DFT results

## orthorhombic sodium fluoroborate
PBE0 results
energy of formation: -3.10 eV/atom
measured: formation enthalpy = -1845 kJ/mol (298 K, Kubaschewski's thermochemical tables)

## CdCl6Sn (R-3)
MS0 results
energy of formation: -1.00 eV/atom

## B6Co20Ta3 (Fm-3m)
r2SCAN meta-GGA results
energy of formation: -0.23 eV/atom

## CuGe3Ni4Y2 (P-4m2)
r2SCAN meta-GGA results
energy of formation: -0.62 eV/atom

## zircon-type scandium arsenate
r2SCAN meta-GGA results
energy of formation: -2.47 eV/atom

## I6InSrTl2 (R3)
r2SCAN+rVV10 results
energy of formation: -0.96 eV/atom

## GaLiSe3SiTe (P1)
r2SCAN+rVV10 results
energy of formation: -0.71 eV/atom

## Fr3SeF7 (P4/mbm)
r2SCAN meta-GGA results
energy of formation: -2.44 eV/atom

## CuLa2Rh4Sb3 (P-4m2)
r2SCAN meta-GGA results
energy of formation: -0.84 eV/atom

## AgCsO2 (C2/c)
r2SCAN meta-GGA results
energy of formation: -0.76 eV/atom

## B4OsY (Pbam)
r2SCAN meta-GGA results
energy of formation: -0.63 eV/atom

## BNbO4 (F-43m)
HSE06 hybrid DFT results
energy of formation: -2.65 eV/atom

## LaPtP (P63/mmc)
mBEEF results
energy of formation: -1.50 eV/atom

## LaNiC2 (lanthanum nickel carbide) (Amm2)
HSE06 hybrid DFT results
energy of formation: -0.30 eV/atom

## Ba8Cu2Rh (C2/m)
r2SCAN+rVV10 results
energy of formation: -0.04 eV/atom

## AgAuBa2In (Pmmm), superlattice period 1 + 1
DFT (PBEsol) results
energy of formation: -0.49 eV/atom

## CdMgS2 (R-3m)
HSE06 hybrid DFT results
energy of formation: -0.86 eV/atom

## HoO4PrRb2 (P2/m)
r2SCAN meta-GGA results
energy of formation: -2.85 eV/atom

## Ga3Pt5 (Pbam)
DFT-LDA results
remark: doubtful: it includes the strain energy of another functional's geometry
energy of formation: -0.57 eV/atom

## PtTi4Zn3 (Pmma)
r2SCAN meta-GGA results
energy of formation: -0.43 eV/atom

## PtC4N2H16Cl6 (Immm)
r2SCAN+rVV10 results
energy of formation: -0.46 eV/atom

## AgGa2O6V (C2/c)
r2SCAN meta-GGA results
energy of formation: -1.90 eV/atom

## GaIn7P8 (F-43m)
r2SCAN+rVV10 results
energy of formation: -0.36 eV/atom

## jervisite (NaO6ScSi2)
HSE06 hybrid DFT results
energy of formation: -3.04 eV/atom